{"compound": "chi-WCo3", "system": "ISPIN = 1", "method": "r²SCAN", "volume per atom [Å^3/atom]": 11, "experimental value": "WCo3 (P63/mmc): volume = 11.69 Å³/atom (diffraction)"}
{"compound": "Mg4Ag2InGaS8", "space_group": "Amm2", "method": "MN12-SX", "calculated VBM–CBM gap [eV]": 2.9}